Simulation summary

Ba₂Sr₂P₂O in I4/mmm, holes | HSE06+SOC | peak τ-scaled power factor σS²/τ at room temperature 5.9 ×10¹⁰ W/(m K² s) | peak τ-scaled power factor σS²/τ at 600 K 20 ×10¹⁰ W/(m K² s) | peak τ-scaled power factor σS²/τ at 900 K 39 ×10¹⁰ W/(m K² s)
YIr3Si2 in P6/mmm | RPA@r²SCAN | formation energy per atom -0.9 eV atom⁻¹
SrSn₂Se₄ in I222 | r²SCAN+rVV10 | mh* (∥ a) 0.48 m0 | effective mass of holes in the b direction 1.4 m0 | c-axis hole effective mass 2.2 m0
RaMnS₃ in P6₃/mmc | DFT (r2SCAN) | radium electric field gradient (Vzz) 20.3 ×10²¹ V/m² | EFG asymmetry (Ra) 0.00 | manganese electric field gradient (Vzz) -0.94 ×10²¹ V/m² | EFG asymmetry (Mn) 0.01 | magnitude of CQ(Mn) 7.50 MHz | highest nuclear quadrupole resonance frequency of manganese 2.25 MHz
β-disodium disulfide, holes | HSE06+SOC | peak τ-scaled power factor σS²/τ at room temperature 19 ×10¹⁰ W/(m K² s) | peak τ-scaled power factor σS²/τ at 600 K 46 ×10¹⁰ W/(m K² s) | peak τ-scaled power factor σS²/τ at 900 K 63 ×10¹⁰ W/(m K² s)
W₆Si₃C₂N in P2, +1% biaxial strain in the (001) plane | DFT (LDA) | near-Fermi-level density of states (DOS, window half-width ≈ 0.4 eV) 0.478 states/eV per atom
Cu₂FeSiS₄ in I4̄2m | DFT (r2SCAN) (remark: without LO-TO splitting) | ω_max(Γ) 493 cm-1
CsLuP₂O₇ in P2₁/c | r²SCAN shifted to the HSE06 gap | n(0) 1.60 | high-frequency dielectric constant 2.56 | index of refraction n for 589 nm light 1.61 | birefringence in the long-wavelength limit 0.016 | birefringence at 589 nm 0.017 | Abbe number 73
BaLa₃Mg₄ in Pmmm | DFT (r2SCAN) | CIE 1976 lightness 80 | a* -2 | CIE 1976 b* coordinate 4 | CIELAB chroma C* 5
Si₃BN₅ in P6₃/mmc | DFT (r2SCAN) | formation energy per atom -1.0 eV atom⁻¹
Hg4CdSe2Te3 in Imm2 | PET-OMat-S (machine-learned potential) | lowest ω_opt(Γ) (< 0 if imaginary) 20.72 cm-1
Dy3GaS6 in Cmc21, at 300 K | DFT (r2SCAN) | single-grain lattice thermal conductivity κl (a axis, 100 nm grain) 2.0 W/(m·K) | lattice thermal conductivity κL of an individual 100 nm crystallite along the b axis 1.6 W/(m·K) | intragranular κ_lat along the c axis (grain size 100 nm) 2.2 W/(m·K)
CsK₂Tl₂H₅ in C2/m | rev-vdW-DF2 | theoretical E_gap 0.1 eV
lead sesquioxide (Pb₂O₃) in Pnma | hybrid DFT (HSE06) | net spin moment 0.0 μ_B/atom
Rb₂MnU₃O₁₁ in R3̄c | r²SCAN+U | F_vib including zero-point energy at 50 K 54 meV per atom | F_vib including zero-point energy at 100 K 51 meV per atom | F_vib including zero-point energy at 200 K 38 meV per atom | F_vib including zero-point energy at 298 K 17 meV per atom | F_vib including zero-point energy at 600 K -88 meV per atom | F_vib including zero-point energy at 1000 K -283 meV per atom
sodium beta-alumina (NaAl₁₁O₁₇) in P6₃/mmc | hybrid DFT (HSE06) | K0 166 GPa [expt.: bulk modulus = 150 GPa (beta alumina, ceramic, nominal composition)]
Sc₄Ni₂In₅ in P2/m | DFT (r2SCAN) | formation energy per atom -0.5 eV atom⁻¹
Mg2FeIrO6 in R3 | r²SCAN+U | N(EF) with SOC 0.06 per eV per atom
NaCuCd2F8 in Cmmm | DFT (r2SCAN) | sodium electric field gradient (Vzz) -1.98 ×10²¹ V/m² | EFG asymmetry (Na) 0.84 | magnitude of CQ(Na) 4.99 MHz | highest nuclear quadrupole resonance frequency of sodium 2.77 MHz | copper electric field gradient (Vzz) 3.06 ×10²¹ V/m² | EFG asymmetry (Cu) 0.09
Y₂PtGa₁₀ in I4/mmm | DFT (r2SCAN) | ħω_p 3.70 eV | Fermi velocity vF (rms) 6.57 ×10⁵ m/s | figure of merit ρ0λ 27.5 ×10⁻¹⁶ Ω m² | ħω_p,min 1.84 eV | largest intraband plasma frequency 4.34 eV | resistivity–mean free path product along the best axis 20.7 ×10⁻¹⁶ Ω m²
Hg₃PaSe₂Br₆ in C2/m | r²SCAN+rVV10 | centroid of the occupied Se 4p PDOS (E_VBM = 0) -2.85 eV | electron occupation of the 4p subshell per bromine atom 5.2 | centroid of the occupied Br 4p PDOS (E_VBM = 0) -3.37 eV
K2Na2AcO4 in C2/m | DFT (r2SCAN) | net spin moment with SOC 0.67 μB per formula unit
mercury(II) molybdate (HgMoO₄) in C2/c, +2.4% biaxial strain in the (100) plane | DFT (r2SCAN) | static εr 11
CaTh(AsO₄)(PO₄) in I4̄m2 | a hybrid's calculation of manganese's light (HSE06 ΔSCF on r²SCAN+U's structure, scaled to measurement) | Mn²⁺ emission energy 2.54 eV
PbFe3(CO3)4 in C2 | r²SCAN+U | hole effective mass at 18 degrees from the crystallographic a direction 17 m0 | effective hole mass along a direction tilted 18° from the normal to the a–b plane 33 m0
Li₃MgW₂Pd₁₈ in I4mm | DFT (r2SCAN) | theoretical E_gap 0.0 eV
TaNbRuN₃ in Amm2 | RPA@r²SCAN (remark: doubtful: it includes the strain energy of another functional's geometry) | formation energy per atom -0.6 eV atom⁻¹
Na2ScMoO4 in P2/m | DFT (r2SCAN) | average spin moment ms per Mo site including the moments it induces 2.78 μ_B
C₁₀H₁₂CuN₈S₂ in P2₁/c | r²SCAN+rVV10 shifted to the HSE06 gap | photon energy at which the direct absorption coefficient reaches 1 μm⁻¹ 3.24 eV | theoretical offset of the absorption onset above the band gap 0.03 eV | photon energy at which the direct absorption coefficient reaches 10 μm⁻¹ 3.49 eV | α_direct at λ = 589 nm 0.00 per μm | theoretical maximum power conversion efficiency of a 0.5 μm thick solar cell from direct absorption 2.1 %
SrCuSn₄ in P2₁/m | DFT (r2SCAN) | formation energy per atom -0.2 eV atom⁻¹
CsNpWO₆ in Imma | DFT (r2SCAN) | V/N 17 Å^3/atom
LaSc3(BO3)4 in C2/c | DFT (r2SCAN) | stiffness coefficient c46 11.3 GPa